CuZn2MnS4 (#121)
functional: DFT-r2SCAN
Cu-projected mean phonon frequency: 132 cm^-1
Zn-projected mean phonon frequency: 145 cm^-1
Mn-projected mean phonon frequency: 179 cm^-1
S-projected mean phonon frequency: 260 cm^-1

NaGaGeSe4 (#82)
functional: vdW-DF3-opt2
average electron effective mass: 0.30 m0

C3H4BN2Cl3 (#2), vacancy on the H sublattice, on the 2i (0.45, 0.73, 0.86) site
functional: r2SCAN+rVV10 with HSE06 band edges
remark: further charges may be stable
zero-phonon line (ZPL) for electron capture at q = 0: 3.00 eV
E_rel (e⁻ capture at q = 0): 0.78 eV
mean phonon energy Eph for capture of an electron by the 0 charge state: 109 meV
classical activation energy for non-radiative electron capture by a centre of charge 0: 1.59 eV
free-to-bound emission peak (radiative electron capture, initial q = 0): 2.22 eV
photoluminescence linewidth at 300 K for recombination of a conduction-band electron with the defect in charge state 0: 0.70 eV

InAlIrO6 (#163)
functional: DFT-r2SCAN
ab-plane hole mass: 4.2 m0
effective hole mass along the crystallographic c axis: 2.6 m0

Ca2AgO6I (R3), +1.5% uniaxial strain along [1-100]
functional: DFT-PBEsol
lowest optical phonon frequency at Γ (imaginary shown as negative): 57.54 cm^-1
mean high-frequency relative permittivity: 3.943
orientationally averaged refractive index in the long-wavelength limit: 1.986

wolframite-type nickel molybdate, ↑↑↓
functional: DFT-HSE06
maximum local spin moment: 1.685 μ_B
energy measured from the state obtained with initially parallel spins: -9.827 meV per Ni atom
experiment: NiMoO4 (C2/m): ordered moment = 1.62 μB (for Ni, 1.5 K, neutron powder diffraction)

ScB4 (#127)
functional: DFT-r2SCAN
energy below which phonons contribute half of the electrical resistivity at 77 K: 17 meV

PtAu15 (#187), Zn incorporated on the Au sublattice (site 2 of 5), 2.22% Zn substitution
functional: r2SCAN+SOC
density of states within about 0.4 eV of the Fermi energy: 0.316 states/eV per atom

CdSiAsP (#24), vacancy on the Cd sublattice, under the most favorable growth conditions for the defect
functional: r2SCAN with HSE06 band edges
defect formation enthalpy with the Fermi energy at midgap: 1.35 eV

GdCd3 (#194), Gd-155 Mossbauer data
functional: DFT-r2SCAN
Gd Mössbauer isomer shift with respect to a source in SmPd3: 0.54 mm/s
electric quadrupole interaction parameter eQV_zz for gadolinium: 2.56 mm/s
electric field gradient Vzz at Gd: 5.81 ×10²¹ V/m²
quadrupole asymmetry parameter for gadolinium: 0.00

NiIrZn (#107)
functional: DFT-r2SCAN
electric field gradient Vzz at Ni: -0.59 ×10²¹ V/m²
quadrupole asymmetry parameter for nickel: 0.00
absolute value of the nuclear quadrupole coupling constant of nickel: 2.30 MHz
maximum nickel nuclear quadrupole resonance (NQR) frequency: 1.15 MHz
electric field gradient Vzz at Zn: -2.67 ×10²¹ V/m²
quadrupole asymmetry parameter for zinc: 0.00

BiCuF5 (#15)
functional: r2SCAN shifted to the HSE06 gap
refractive index extrapolated to infinite wavelength: 1.61
electronic contribution to the dielectric constant: 2.59
real refractive index (589 nm): 1.63
zero-frequency electronic birefringence Δn(0): 0.112
optical birefringence at 589 nm: 0.129
reciprocal dispersive power: 39

HfZrSnS6, two-dimensional structure
functional: vdW-DF3-opt2
electron affinity χ: 6.1 eV

Sc4Zn3Si (#166)
functional: DFT-r2SCAN
CIE L*: 77
CIELAB a* (+ red, − green): 0.00
CIELAB b*: 2
C* value in CIELAB color space: 2

CsZnCmS3 (Cmcm)
functional: DFT-HSE06
theoretical direct gap Eg^dir: 3.64 eV
theoretical band-gap energy (incl. SOC): 3.40 eV

a-AlCaOxNy (Al:Ca = 80:20, O:N = 59:41)
functional: r2SCAN+rVV10
remark: a learned potential made the glass; this method failed its lab check; its conductivities tend to be low
kAF (T = 300 K): 1.28 W/m-K
thermal diffusivity α at 300 K: 0.557 mm²/s

Ca3AsBr3 (#221)
functional: DFT-r2SCAN
volume per atom: 30 Å³ per atom

La6N3SeS2 (C2/m)
functional: DFT-r2SCAN
real part ε1 of the complex permittivity for 633 nm light: 1.3
ε″(633 nm): 1.2

CeCoGe3 (#107)
functional: DFT-r2SCAN
bulk modulus B0: 102 GPa

Ga2Al4P3As3 (#25)
functional: DFT-PBEsol
bulk modulus B0: 79 GPa

AuCd-type MoIr
functional: DFT-r2SCAN
ρ: 16.24 g/cm³
formation energy with respect to competing phases: -70 meV/atom
atomisation energy per atom: 6.70 eV/atom
N(EF): 0.65 per eV per atom

Hf5TaN6 (#12)
functional: DFT-r2SCAN
elastic constant C11: 488 GPa
elastic constant C12: 174 GPa
elastic constant C13: 216 GPa
elastic constant C22: 479 GPa
elastic constant C23: 212 GPa
elastic constant C33: 448 GPa

Ti3Au2C2 (#166), (0001) facet
functional: DFT-r2SCAN
r²SCAN adsorption energy E_ads of molecularly adsorbed H2O: -0.25 eV

junction between AlP0.875As0.125 and Ga0.8125In0.1875As on a (001) GaAs substrate
functional: HSE06 + SOC
conduction band discontinuity ΔEc (positive if higher in the second layer): 0.107 eV
valence band discontinuity ΔEv (positive if higher in the first layer): -0.937 eV
theoretical energy gap of the first layer: 1.864 eV
theoretical energy gap of the second layer: 1.035 eV